Simulation summary

AM05 predicts that body-centered cubic Ba has a bulk modulus of 9 GPa. Experiment gives it a bulk modulus of 10 GPa. r2SCAN+rVV10 predicts that CsLaBeSe3 (Cmcm) has an effective mass of electrons of 0.75 m0. DFT (r2SCAN) predicts that a two-dimensional structure of S₂Sn has a lowest q = 0 optical phonon frequency ν_opt (minus sign if imaginary) of 198.7 cm-1. r2SCAN+rVV10 predicts that tetragonal BiGaIr₂Nb₂ (I4̄2d, no. 122) (remark: doubtful) has an effective mass of electrons of 0.27 m0. DFT (r2SCAN) predicts that tetragonal Ir₄La₂Si₃Sn (P4̄m2, no. 115) has a ratio of absorption cross-section to particle volume for a small sphere suspended in water at wavelengths of 400 to 700 nm of 17 μm²/μm³ and a ratio of absorption cross-section to particle volume for a small sphere suspended in water at wavelengths of 700 to 1350 nm of 5.4 μm²/μm³. DFT (r2SCAN) predicts that orthorhombic LaNi₂Si₄Y (Amm2, no. 38) (remark: metallic, and in good metals electrons carry most of the heat) has a Pugh's ratio B/G of 1.68, a P-wave velocity VP of 6.26 km s⁻¹, a transverse wave speed cT of 3.61 km s⁻¹, a mean sound velocity vm of 4.00 km s⁻¹, a θ_Debye of 463 K and a minimum lattice thermal conductivity of 1.1 W/mK. DFT (r2SCAN) predicts that rhombohedral Pd (R3̄m, no. 166) has a ratio of absorption cross-section to particle volume for a small sphere suspended in water at wavelengths of 400 to 700 nm of 15 μm²/μm³ and a ratio of absorption cross-section to particle volume for a small sphere suspended in water at wavelengths of 700 to 1350 nm of 3.2 μm²/μm³. r2SCAN with HSE06 band edges gives interstitial Li in C (Fd-3m) (remark: further charges may be stable) a spectral width of the emission at T = 300 K (h⁺ capture, initial q = 0) of 0.73 eV. r2SCAN+U predicts that trigonal FeO₉Sn₂Sr₃ (P3̄m1, no. 164) has a plasma energy of 1.43 eV, a root-mean-square Fermi velocity of 3.89 ×10⁵ m/s, a ρλ of 95.9 ×10⁻¹⁶ Ω m², a minimum plasma frequency of 0.91 eV, a largest intraband plasma frequency of 1.63 eV and a product of resistivity and electron mean free path along the most favourable axis of 74.2 ×10⁻¹⁶ Ω m². rMS-RPBEl gives tetragonal In₅Pd₂Zr (I4/mmm, no. 139) (remark: doubtful: it includes the strain energy of another functional's geometry) a ΔEf of -0.42 eV per atom. r2SCAN+DMFT at 600 K, paramagnetic gives Ti2GeO6 (Ibam) a largest DMFT instantaneous on-site magnetic moment (z component) of 1.18 Bohr magnetons and a largest screened local moment along one axis from paramagnetic DMFT of 0.00 Bohr magnetons. hybrid DFT (HSE06) predicts that triclinic CuMg₄O₁₀V₂ (P1, no. 1) has a max. atomic moment of 0.72 Bohr magnetons and a μ0M of 0.06 T. r2SCAN+rVV10 gives P4/nmm PrOBr(001) deposited on Pm3̄m BaSnO₃(100), fit 2 an interface separation energy of 0.306 J/m2, a smallest cross-interface atomic separation of 3.02 Å and an interface dipole barrier of -0.366 eV. r2SCAN+rVV10 gives Pm3̄m ScF₃(100) deposited on Cmcm DyCl₃(001) an interface separation energy of 0.747 J/m2, a smallest cross-interface atomic separation of 2.18 Å and an interface dipole barrier of -0.0655 eV. r2SCAN+rVV10 predicts that R3̄m CuGaO₂(011̄2) deposited on Fm3̄m GeTe(100) has an interface separation energy of 0.572 J/m2, a smallest cross-interface atomic separation of 3.00 Å and an interface dipole barrier of 0.438 eV. r2SCAN+rVV10 gives orthorhombic AsCdPSr₂ (Cmc2₁, no. 36) an electron effective mass me* along the c direction of 0.16 m0, a conduction-band effective mass along b of 0.16 m0 and a conduction-band effective mass along a of 0.21 m0. r2SCAN+SOC gives p-type transport in tetragonal Cl₄K₂Mg (I4/mmm, no. 139) a maximum power factor divided by relaxation time at 300 K of 10 ×10¹⁰ W/(m K² s), a maximum power factor divided by relaxation time at 600 K of 20 ×10¹⁰ W/(m K² s) and a maximum power factor divided by relaxation time at 900 K of 24 ×10¹⁰ W/(m K² s). DFT (PBEsol) gives Ti6Zn2As (P-62m) (remark: without LO-TO splitting) a highest Γ-point phonon frequency of 311 cm-1. DFT (r2SCAN) predicts that monoclinic B₂Cu₂S₃Se (Pc, no. 7) has a mean atomic volume of 14.7 Å3/atom. r2SCAN+rVV10 gives tetragonal Ge₂HgS₄ (I4/m, no. 87) a ΔEf of -0.26 eV per atom. DFT (r2SCAN) predicts that Ba5Ir6O18 (Im-3) has a max. atomic moment of 0.54 Bohr magnetons, a μ0M of 0.00 T, an abs(P(EF)) of 0.00 % and an energy by which FM order is favored over the best competing order of -5 meV per magnetic atom. DFT (r2SCAN) predicts that monoclinic Pd₂Pt₂Rh (C2/m, no. 12) has a Fermi-level DOS including spin-orbit effects of 1.24 per eV per atom. DFT (r2SCAN) predicts that monoclinic Ba₅PdRh (C2/c, no. 15) has a minimum Ba–Rh interatomic distance of 2.85 Å and a minimum Ba–Pd interatomic distance of 3.04 Å. DFT (r2SCAN) predicts that B_Si at the B-type CoSi₂/Si(111) interface (1.95×10¹⁴ per cm²) (remark: another sort of site lies lower; the contact is strongly strained; a lone dopant may differ; an idealized interface; this method failed its lab check) has an energy for Co-site substitution in the CoSi₂ interior with respect to the main interfacial site of -0.22 eV and an energy for Si-site substitution in the CoSi₂ interior with respect to the main interfacial site of 0.64 eV. vdW-DF2 predicts that InAlS3 (R3m) (+2.25% biaxial strain in the (0001) plane) has a calculated minimum direct band gap of 1.179 eV. DFT (r2SCAN) gives ZrNb2Mn3 (P4/mmm) a principal EFG component Vzz at the Zr site of -7.02 ×10²¹ V/m², an asymmetry parameter of the electric field gradient at Zr of 0.00, an absolute value of eQV_zz/h at the zirconium nucleus of 29.9 MHz, a Zr NQR frequency ν_NQR (highest line) of 8.97 MHz, a principal EFG component Vzz at the Nb site of 2.91 ×10²¹ V/m² and an asymmetry parameter of the electric field gradient at Nb of 0.00. r2SCAN+rVV10 predicts that triclinic As₂Se₄Sr (P1, no. 1) has an average Bader charge of Sr of 1.53 e, an average Bader charge of As of 0.52 e and an average Bader charge of Se of -0.64 e. revPBE0 gives CsPbBr3 (Cmcm) (-1% uniaxial strain along [100]) a calculated minimum direct band gap of 4.531 eV. hybrid DFT (HSE06) gives SrAl2(SeO3)4 (P-1) a calculated smallest valence-to-conduction band separation at the same k-point of 5.73 eV and a calculated band gap including spin-orbit coupling of 5.65 eV. DFT (r2SCAN) predicts that Rb2H2Cl3F (Fmm2) has an effective mass of electrons of 0.47 m0. SevenNet-0 (machine-learned potential) predicts that a substitutional carbon impurity at the oxygen site (C_O) (next to 1 Rh) in trigonal Ba₃CaO₉Rh₂ (P3̄m1, no. 164) (1 in 18) has a substitution energy E_sub of 5.22 eV. r2SCAN+rVV10 predicts that monoclinic Na₂PbSe₄U (P2/m, no. 10) has an E_coh of 4.07 eV per atom, a density of 6.25 g/cc and a formation enthalpy with spin-orbit coupling of -1.273 eV per atom.